Calculated properties

DFT (r2SCAN) gives dhcp Co (P63/mmc) a volume per atom of 10.7 Å³/atom. In experiments on Co (Fm-3m), the volume is 11.17 Å³/atom (diffraction).
hybrid DFT (HSE06) gives CdZn₃S₄ (P4̄3m) a volume per atom of 21.3 Å³/atom.
r2SCAN+U predicts that Sr₂PbPuO₆ (P2₁/c) has a volume per atom of 16.0 Å³/atom.
DFT (r2SCAN) gives rock salt molybdenum monocarbide (spin polarization neglected) a volume per atom of 10.4 Å³/atom.
DFT (r2SCAN) predicts that strontium hexafluorogermanate (Fm3̄m) ((111) biaxial strain, ε = -1.2%) has a volume per atom of 18.5 Å³/atom.
DFT (r2SCAN) gives Ti₄N (C2/m) a volume per atom of 14.5 Å³/atom.
DFT (r2SCAN) gives 2H-LiTaSe₂ a volume per atom of 18.0 Å³/atom.
DFT (r2SCAN) gives HfCdMg2 (P4/mmm) a volume per atom of 20.9 Å³/atom.
DFT-PBEsol predicts that Be₂AsN₃ (Cmc2₁) (pressure: 10 GPa) has a volume per atom of 8.2 Å³/atom.
DFT (r2SCAN) gives Mg4Pd15Sb (P4/mmm) a volume per atom of 15.4 Å³/atom.
DFT (r2SCAN) predicts that InAl₃O₆ (P1̄) has a volume per atom of 10.6 Å³/atom.
SevenNet-l3i5 (machine-learned potential) gives Al₄ZrTi₂O₁₂ (R3̄) a volume per atom of 10.0 Å³/atom.
r2SCAN+rVV10 predicts that CaAu₂F₁₂ (C2) has a volume per atom of 14.0 Å³/atom. In the lab, CaAu2F12 (P-4m2) shows a volume of 14.15 Å³/atom (diffraction).
r2SCAN+rVV10 predicts that Zn₂AuGaTe₄ (I4̄2m) has a volume per atom of 28.8 Å³/atom.
DFT (r2SCAN) predicts that Li₆O₂(O₂) (P2/m) has a volume per atom of 8.1 Å³/atom.
DFT (r2SCAN) predicts that K₂TlNbO₄ (Fmm2) has a volume per atom of 21.5 Å³/atom.
DFT (r2SCAN) predicts that Ca₂Ru₂As₂N (C2/m) has a volume per atom of 18.0 Å³/atom.
DFT (r2SCAN) gives BaLaCu₂As₂ (P3̄m1) a volume per atom of 23.2 Å³/atom.
DFT (r2SCAN) gives vanadium monoboride (Pnma) a volume per atom of 9.0 Å³/atom. In experiments on VB (Cmcm), the volume is 9.43 Å³/atom (diffraction).
PET-OMat-S (machine-learned potential) predicts that ZnSiBi₂ (I4̄2d) has a volume per atom of 32.0 Å³/atom.
DFT (r2SCAN) gives CrPd₈Pt₂ (C2/m) a volume per atom of 14.9 Å³/atom.
DFT (r2SCAN) predicts that Pb₂CdSnTe₄ (R3m) has a volume per atom of 32.5 Å³/atom.
PET-MAD-S 1.6 (machine-learned potential) predicts that PbSiO₄ (P4̄2₁m) has a volume per atom of 10.7 Å³/atom.
DFT (r2SCAN) predicts that Zr₄C₃P (R3̄m) has a volume per atom of 14.4 Å³/atom.